r²SCAN predicts that Sr3Ga3N5 (P-1) has a volume of 15.3 Å³ per atom. DFT-LDA gives Ba2Bi2O5 (P21/c) (-0.75% uniaxial strain along [010]) a mh* (harmonic average over directions) of 1.453 m_0. r2SCAN+rVV10 and r2SCAN gives CH5FO4PSc (P212121) a maximum thickness-shear electromechanical coupling coefficient k² of 1.2 %, a highest transverse thin-film piezoelectric coefficient e31,f of 0.14 C m⁻² and a maximum energy harvesting figure of merit of 0.38 GPa. r²SCAN gives Ca3Ni4Ga4 (I-43m) an interband part of Im ε(ω) at a photon energy of 3 eV of 9.1 and an interband part of Im ε(ω) at a photon energy of 5 eV of 5.4. r²SCAN gives gamma-BaAlF5 (P21) (remark: signs depend on the cell's orientation) a piezo coefficient d14 of 5.8 pC/N, a piezo coefficient d16 of -19.7 pC/N, a piezo coefficient d21 of -7.8 pC/N, a piezo coefficient d22 of 17.2 pC/N, a piezo coefficient d23 of -0.5 pC/N and a piezo coefficient d25 of 4.4 pC/N. r²SCAN gives LaZn3Ga3 (P21/m) an interband part of Im ε(ω) at a photon energy of 3 eV of 20 and an interband part of Im ε(ω) at a photon energy of 5 eV of 6.1. WC predicts that Cl substituting for Pt in pyrite-type PtN2 (1 in 8) (remark: doubtful: it includes the strain energy of another functional's geometry) has a substitutional energy of 5.42 eV. r2SCAN+U predicts that CdFe2(AsO4)2(OH)2 (P21/c) has a maximum local magnetic moment of 3.98 Bohr magnetons, a μ0M of 0.00 T and a ferromagnetic stabilization energy relative to the lowest competing magnetic order of -49 meV per magnetic atom. GGA-PBEsol gives PbTiO3 (P21/m) (-1.5% biaxial strain in the (100) plane) a minimum optical phonon frequency ω_min at the Γ point (imaginary modes negative) of 46.42 cm-1, an average high-frequency dielectric constant of 5.570 and a directionally averaged long-wavelength refractive index of 2.360. Experiment gives unstrained PbTiO3 (P4mm) an electronic permittivity of 7 (300 K) and a refractive index of 2.6977 (at 589 nm). r²SCAN predicts that La5Si3N9 (Cmce) has a me* (DOS) of 2.2 m_0, an effective density of states for electrons at T = 300 K of 8.1e+19 cm^-3, an energy difference between the first and second conduction bands of 0.00 eV, a mh of 1.5 m_0, a density of states effective mass of holes of 2.1 m_0 and a Nv at 300 K of 7.5e+19 cm^-3. r2SCAN+rVV10 gives the (100) Sr3SnS4 surface (I4/mmm) (top layer Sr3SnS4, then Sr3SnS4, from the bulk band edges) a surface electron affinity of 2.45 eV. r²SCAN gives CoIr3 (Pmmm) a net magnetic moment μ of 0.00 Bohr magnetons per atom. r2SCAN with HSE06 band edges gives Vac_{Ca} in SrCa5S6 (C2/m) (site 4g at 0 0.33 0, in the growth that favours it most) a defect formation enthalpy with the Fermi energy at midgap of 1.00 eV. HSE predicts that AgBiPdF6 (P42nm) has an electronic contribution to the dielectric constant of 2.90, an optical refractive index of 1.70, a birefringence of 0.052, a R (below Eg) of 0.068 and an electronic dipole polarizability of 13.7 Å³ per formula unit. GGA-PBEsol predicts that K2MgIBr3 (Immm) (at 1.5 GPa) has a theoretical minimum vertical band gap of 3.874 eV. r²SCAN gives C12A7 electride (Ca6Al7O16) a volume of 14.9 Å³ per atom. When it is measured, the volume is 14.79 Å³/atom (diffraction). r²SCAN predicts that CaTa2O6 (P42/mnm) has a hole effective mass mh* in the (001) plane of 2.3 m_0 and an effective hole mass along the crystallographic c axis of 2.7 m_0. r²SCAN gives Rh2ZnGa (Pmma) an interband part of Im ε(ω) at a photon energy of 0.5 eV of 25, an interband part of Im ε(ω) at a photon energy of 0.75 eV of 18, an interband part of Im ε(ω) at a photon energy of 1 eV of 15, an interband part of Im ε(ω) at a photon energy of 1.25 eV of 15, an interband part of Im ε(ω) at a photon energy of 1.5 eV of 16 and an interband part of Im ε(ω) at a photon energy of 2 eV of 16. r2SCAN+U gives CsCr(SO4)2 (P-3) a Curie temperature TC of 3.1 K, a mean-field ordering temperature of 6.4 K, a Curie–Weiss θ of 6.4 K and a bandwidth of the spin-wave dispersion of 1.6 meV. HSE gives Te (R-3) (at 1.5 GPa) a volumetric strain of -12.84 %. r2SCAN0 predicts that Cs2Ag2TiS4 (P42/mcm) has a ΔEf of -1.26 eV atom⁻¹. r²SCAN predicts that PtAuZn6 (C2/m) has a hyperbolic bandwidth of 0.00 eV and a mean interband ε″ (800–2500 nm) of 41. r²SCAN gives stannite-type CuZn2GaS4 (at 300 K) a lattice contribution to the thermal conductivity along a within one grain of size 100 nm of 5.3 W/(m K), a κL along b in a single 100 nm grain of 5.3 W/(m K) and a lattice contribution to the thermal conductivity along c within one grain of size 100 nm of 5.5 W/(m K). r²SCAN gives KLi3Np2S6 (C2/m) an EFG tensor eigenvalue Vzz for K of -1.94 ×10²¹ V/m², a K quadrupolar asymmetry parameter ηQ of 0.01, a magnitude of e²qQ/h at the K site of 2.83 MHz and a maximum potassium nuclear quadrupole resonance (NQR) frequency of 1.41 MHz. HISS gives a nanosheet of CoCl3 (P-31m) (2 layers) a surface ionization potential of 8.87 eV. r2SCAN+rVV10 predicts that PdCu3 (100) on top of TaON (100) has a minimum atom–atom distance between film and substrate of 2.00 Å and an interface dipole potential step ΔV of -0.43 eV. r2SCAN+rVV10 predicts that Ag2HgGeSe3S (Cm) has a lowest energy change on exchanging the positions of two dissimilar atoms of 0.08 eV. r2SCAN+rVV10 gives C3H6N4O3 (C2/c) a volume of 8.1 Å³ per atom. Measurements on it find a volume of 8.67 Å³/atom (diffraction). PET-MAD-S 1.6 (machine-learned potential) gives Pd5Au2Cu (I4/mmm) a C44 of 65.66 GPa and a Voigt-Reuss-Hill Poisson ratio ν_VRH of 0.370. r2SCAN with HSE06 band edges gives S on N's site in Sr2TaN3 (Cmc21) (site 8b at 0.14 0.2 0.53) (remark: further charges may be stable) a number of singly occupied orbitals in the +1 charge state of 0.00 and a number of singly occupied orbitals in the 0 charge state of 1. r²SCAN predicts that Hf4ZrZn5 (P4/mmm) has a minimum hafnium–zinc bond distance d_min of 2.83 Å and a minimum zirconium–zinc bond distance d_min of 2.88 Å. r²SCAN predicts that Rb3Tl3PbO8 (R-3m) has a ΔEf of -1.12 eV atom⁻¹.